{"formula": "Cr3AlLi4O8", "sg": "#10", "xc": "r²SCAN+U", "volumetric mass density [g/cm³]": 4.11, "ΔE vs. competing phases [meV per atom]": 1}
{"formula": "Rh2SrB2", "sg": "#139", "xc": "r2SCAN", "volumetric mass density [g/cm³]": 6.53, "ΔE vs. competing phases [meV per atom]": 32, "cohesive energy [eV per atom]": 5.63, "DOS(EF) [per eV per atom]": 0.13}
{"formula": "tantalum nitride (TaN)", "sg": "#189", "xc": "PBEsol", "DOS near EF (about ±0.2 eV) [states/eV per atom]": 0.095, "intraband plasma frequency ωp (isotropic average) [eV]": 3.285, "Drude ħω_p (ab-plane component) [eV]": 3.296, "unscreened plasma frequency along c [eV]": 3.263, "orientation-averaged ρλ product [10⁻¹⁶ Ω m²]": 33.93, "(ρλ)_ab [10⁻¹⁶ Ω m²]": 32.72}
{"formula": "ThPtGe", "sg": "P63mc", "case": "compare: mixture", "xc": "PBE", "V_atom (PBE) [A^3/atom]": 21.98, "ΔEf (PBE) [eV per atom]": -1.101}
{"formula": "CrLiAs", "sg": "#129", "xc": "r2SCAN", "calculated band-gap energy [eV]": 0.00}
{"formula": "cubic (3C) BP layer with a thickness of 20 µm and a doping density of 2 × 10¹⁵ cm⁻³", "xc": "PBE bands corrected to HSE06 with PBE electron-phonon scattering, in an energy-diffusion equation", "field at which the electron ionization coefficient α equals 10⁴ cm⁻¹ [MV/cm]": 0.963}
{"formula": "Cd(IO3)2", "sg": "P1", "measured": "Cd(IO3)2 (P212121): volume = 15.86 Å³/atom (diffraction)", "xc": "PBEsol", "volume [A^3/atom]": 15.4}
{"formula": "In2AlP2As", "sg": "P3m1", "xc": "PET-OMat-S (machine-learned potential)", "volume [A^3/atom]": 25.4}
{"formula": "Nb3Na4SbO12", "sg": "#161", "xc": "r2SCAN", "static relative permittivity": 42.0}
{"formula": "SnBeNa2Se4", "sg": "#5", "xc": "r²SCAN+rVV10", "volume [A^3/atom]": 25.1}
{"formula": "Zr4C3Si", "sg": "#194", "xc": "PET-MAD-S 1.6 (machine-learned potential)", "G_Hill [GPa]": 106.0, "Hill Young's modulus EH [GPa]": 263.5, "C11 [GPa]": 310.5, "C12 [GPa]": 109.4, "C13 [GPa]": 113.9, "C33 [GPa]": 250.5}
{"formula": "AlB2-type lutetium diboride", "xc": "PET-OMAD-S (machine-learned potential)", "C44 [GPa]": 148.6, "frequency of the highest optical mode at Γ in the computed cell [cm^-1]": 712.5, "Poisson's ratio (Voigt–Reuss–Hill average)": 0.197, "aggregate compressional wave velocity VP [km/s]": 5.998, "speed of sound (shear waves, polycrystal) [km/s]": 3.684, "Debye temperature derived from elastic moduli [K]": 545.5}
{"formula": "Mo2BaP2", "sg": "#139", "xc": "PBEsol", "magnetic moment per atom [μ_B/atom]": 0.00}
{"formula": "Fe2Cu2Ba4O9", "sg": "#5", "xc": "r2SCAN", "formation energy per atom [eV per atom]": -2.05}
{"formula": "BeLi2Si", "sg": "#160", "xc": "r2SCAN", "volume [A^3/atom]": 13.9}
{"formula": "LaCs2I3Br2", "sg": "#63", "xc": "r2SCAN", "volumetric mass density [g/cm³]": 4.53, "ΔE vs. competing phases [meV per atom]": 92, "cohesive energy [eV per atom]": 3.35}
{"formula": "LiTi2Zn2Al", "sg": "P4/mmm", "xc": "the learned potential PET-MAD, at its own relaxed structure and not DFT's", "MLIP-relaxed volume [A^3/atom]": 15.08, "MLFF-predicted E_form after MLFF relaxation [eV per atom]": -0.271, "ΔE_MLIP vs. competing phases (all phases MLIP-relaxed) [meV per atom]": 40}
{"formula": "LiBSe2", "sg": "I-42d", "xc": "PBE", "volume [A^3/atom]": 18.0}
{"formula": "CaO", "sg": "F-43m", "measured": "CaO (cubic, Fm-3m): formation enthalpy = -635.1 kJ/mol (298 K)", "xc": "r2SCAN", "formation energy per atom [eV per atom]": -2.97}
{"formula": "Na4B2O5", "sg": "#15", "xc": "r2SCAN", "static relative permittivity": 6.1}
{"formula": "Li2CsPS4", "sg": "#121", "xc": "r2SCAN", "magnetic moment per atom [μ_B/atom]": 0.00}
{"formula": "2H-SnS2", "sg": "P-3m1", "case": "+2% biaxial strain in the (0001) plane, other dimensions held", "xc": "PBE+D3(BJ)", "conduction-band effective mass [m_0]": 0.41}
{"formula": "SnGaAg", "sg": "#160", "xc": "PBEsol", "C44 [GPa]": 12.28}
{"formula": "c-boron arsenide", "measured": "thermal conductivity = 1180 W/(m K) (zincblende, single crystal, 298 K, isotopically pure 11B, highest of many spots, time-domain thermoreflectance)", "xc": "PET-MAD-S 1.6 (machine-learned potential)", "direction-averaged lattice contribution to the thermal conductivity at room temperature [W/mK]": 1176, "average lattice thermal conductivity of the isotopically pure crystal at room temperature [W/mK]": 1333}